DFT results

Q: What does r2SCAN meta-GGA give for Ag3AuS2 in R32?
A: The Kurtz–Perry effective second-harmonic generation coefficient dKP is 19.4 pm/V, the largest nonlinear optical coefficient d with fundamental and second harmonic polarised in the same direction is 28.1 pm/V and the nonlinear optical Miller delta δM is 0.073 pm/V.

Task: estimate the PET-OMAD-S (machine-learned potential) result for Au3NbSe2Te2 in Cmm2, No. 35 (remark: without LO-TO splitting).
Answer: top zone-centre optical mode 271 cm-1

Q: What does HSE12s give for B20-type manganese monogermanide (uniaxially strained by -3% along [001])?
A: The DOS near EF (about ±0.2 eV) is 0.412 states/eV per atom, the spin polarisation near the Fermi level is -50.95 % and the max. atomic spin moment ms is 3.518 μB.
Experiment gives unstrained MnGe (B20 cubic, P213) an ordered moment of 1.83 μB (for Mn, 10 K, neutron powder diffraction).

Q: What does r2SCAN meta-GGA give for Mg4Ir2InGe in P-6m2?
A: The volume is 18.3 Å³/atom.

Task: estimate the WC result for Ag2Cr3TaS8 in R-3m, No. 166 (↑↑ spin arrangement).
Answer: max. atomic spin moment ms 2.729 μB

Q: What does r2SCAN meta-GGA give for V2CoIrGe2 in Pm?
A: The conduction-band density-of-states effective mass is 1.0 mₑ, the CB effective density of states at 300 K is 2.6e+19 cm⁻³, the energy offset of the second conduction band from the first is 0.00 eV, the mh* is 1.8 mₑ, the DOS effective mass m*_DOS (holes) is 3.0 mₑ and the effective DOS Nv (T = 300 K) is 1.3e+20 cm⁻³.

Q: What does r2SCAN+U give for MgV3O7 in Pnma, No. 62?
A: The formation energy from the elements is -2.57 eV atom⁻¹.

Q: What does rev-vdW-DF2 give for SOI2 in P21/m, No. 11?
A: The volume is 29.4 Å³/atom.